With r2SCAN, we obtain for Cu2InGaO4 (C2/m) a lowest optical phonon at the zone centre (negative if imaginary) of 97.44 cm⁻¹, a mean lattice thermal conductivity at 300 K of 17.17 W/(m K) and a mean lattice thermal conductivity at 300 K with a single isotope of each element of 17.32 W/(m K).
With PBEsol, we obtain for AuCu2VSe4 (P-42m) a lowest optical phonon at the zone centre (negative if imaginary) of 49.34 cm⁻¹.
Calculations on Ga7As4Sb3 (R3m) with PBEsol yield a lowest optical phonon at the zone centre (negative if imaginary) of 28.80 cm⁻¹, a mean lattice thermal conductivity at 300 K of 15.51 W/(m K), a lattice thermal conductivity across the c axis at 300 K of 17.15 W/(m K), a lattice thermal conductivity along the c axis at 300 K of 12.22 W/(m K) and a mean lattice thermal conductivity at 300 K with a single isotope of each element of 15.76 W/(m K).
Calculations on In2BiSbS6 (Pmn2_1) ((100)-plane biaxial strain: +1.5%) with MACE-MPA-0 (machine-learned potential) yield a lowest optical phonon at the zone centre (negative if imaginary) of 11.85 cm⁻¹.
Calculations on Mg6AlGa (P4/mmm) with PBEsol yield a lowest optical phonon at the zone centre (negative if imaginary) of 102.9 cm⁻¹.
Calculations on Cu2Ga2SeTe3 (C2) (-3.6% biaxial strain in the (001) plane, other dimensions held) with r2SCAN yield a lowest optical phonon at the zone centre (negative if imaginary) of 54.19 cm⁻¹.
Calculations on BeZn2Te3 (P3m1) (under 2 GPa) with r2SCAN yield a lowest optical phonon at the zone centre (negative if imaginary) of 40.15 cm⁻¹.
Calculations on MnCuAl2 (P4/mmm) with HISS yield a lowest optical phonon at the zone centre (negative if imaginary) of 151.9 cm⁻¹.
Calculations on Na2Li2SrP2 (R-3m) with r2SCAN yield a lowest optical phonon at the zone centre (negative if imaginary) of 104.3 cm⁻¹, a mean electronic relative permittivity of 6.383 and a long-wavelength refractive index (mean over directions) of 2.527.
Calculations on 2H-YCuO2 (P63/mmc) (-0.8% uniaxial strain along [0001]) with PBEsol yield a lowest optical phonon at the zone centre (negative if imaginary) of 34.34 cm⁻¹, a mean electronic relative permittivity of 5.076, a long-wavelength refractive index (mean over directions) of 2.253 and a birefringence (extraordinary less ordinary index) of -0.140.
With PBEsol, we obtain for SrPb2Te3 (P-3m1) a lowest optical phonon at the zone centre (negative if imaginary) of 46.19 cm⁻¹.
With WC, we obtain for β-PtO2 (Pnnm) (-1.5% [001] uniaxial strain) a lowest optical phonon at the zone centre (negative if imaginary) of 180.3 cm⁻¹.
With PET-OMat-S (machine-learned potential), we obtain for HfNb2MoC4 (P2/m) a lowest optical phonon at the zone centre (negative if imaginary) of -89.53 cm⁻¹.
With MACE-MPA-0 (machine-learned potential), we obtain for Zr2CuAs4 (P-4m2) a lowest optical phonon at the zone centre (negative if imaginary) of 82.62 cm⁻¹.
Calculations on MgZn4Se2Te3 (R3m) with PBEsol yield a lowest optical phonon at the zone centre (negative if imaginary) of 27.29 cm⁻¹.
With PBEsol, we obtain for C4H12I4N2 (P-1) a lowest optical phonon at the zone centre (negative if imaginary) of 29.13 cm⁻¹.
Calculations on B2S3 (Cmc2_1) (+1% [100] uniaxial strain) with r2SCAN yield a lowest optical phonon at the zone centre (negative if imaginary) of 160.6 cm⁻¹, a mean electronic relative permittivity of 6.663 and a long-wavelength refractive index (mean over directions) of 2.581.
With PET-MAD-S 1.6 (machine-learned potential), we obtain for In3NAs2 (P3m1) a lowest optical phonon at the zone centre (negative if imaginary) of 36.59 cm⁻¹.
Calculations on ScTaN2O (Ima2) with SevenNet-0 (machine-learned potential) (remark: doubtful) yield a lowest optical phonon at the zone centre (negative if imaginary) of -94.36 cm⁻¹.
Calculations on Ac2SeSBr2 (P-4m2) (+0.5% biaxial strain in the (001) plane) with r2SCAN+D3(BJ) yield a lowest optical phonon at the zone centre (negative if imaginary) of 56.19 cm⁻¹, a mean electronic relative permittivity of 4.622, a long-wavelength refractive index (mean over directions) of 2.150 and a birefringence (extraordinary less ordinary index) of -0.102.
Calculations on BiSb3Se6 (Pm) with PET-OMat-S+D3(BJ) (machine-learned potential) yield a lowest optical phonon at the zone centre (negative if imaginary) of 49.02 cm⁻¹.
Calculations on Hg2CuSbS4 (I-42m) with PET-OMAD-S (machine-learned potential) yield a lowest optical phonon at the zone centre (negative if imaginary) of -57.94 cm⁻¹.
Calculations on InGaNBi (P3m1) with HSE12s yield a lowest optical phonon at the zone centre (negative if imaginary) of 32.11 cm⁻¹.
With HSE06, we obtain for Ti4Mn (I4/m) a lowest optical phonon at the zone centre (negative if imaginary) of 100.7 cm⁻¹.
With EAM (force field), we obtain for PtAu5 (C2/m) (under 4 GPa) a lowest optical phonon at the zone centre (negative if imaginary) of 44.98 cm⁻¹.
Calculations on ZrTa2Rh9 (P-3m1) (+1% [11-20] uniaxial strain) with PBEsol yield a lowest optical phonon at the zone centre (negative if imaginary) of 98.44 cm⁻¹.
With PET-OMat-S (machine-learned potential), we obtain for Mg2Hg3SSe4 (R3m) a lowest optical phonon at the zone centre (negative if imaginary) of 19.90 cm⁻¹.
Calculations on RbBaSbCl6 (P312) with HSE06 yield a lowest optical phonon at the zone centre (negative if imaginary) of 14.15 cm⁻¹.
With PBEsol, we obtain for Lu2AgC (R-3m) a lowest optical phonon at the zone centre (negative if imaginary) of 77.07 cm⁻¹.
Calculations on BaCaF2Br2 (P4mm) with PBEsol yield a lowest optical phonon at the zone centre (negative if imaginary) of 77.37 cm⁻¹, a mean electronic relative permittivity of 3.486, a long-wavelength refractive index (mean over directions) of 1.867 and a birefringence (extraordinary less ordinary index) of -0.049.
Calculations on Zn2TiPbO6 (R3) with SevenNet-l3i5+D3(BJ) (machine-learned potential) yield a lowest optical phonon at the zone centre (negative if imaginary) of 97.32 cm⁻¹.
Calculations on GaAl2N3 (I-4m2) (-4.5% uniaxial strain along [001]) with PBEsol yield a lowest optical phonon at the zone centre (negative if imaginary) of 218.2 cm⁻¹, a mean electronic relative permittivity of 4.996, a long-wavelength refractive index (mean over directions) of 2.235 and a birefringence (extraordinary less ordinary index) of 0.001. In experiments on GaAl2N3 (alloy, P63mc), the refractive index is 2.174 (film, in the basal plane, prism coupling at 632.8 nm).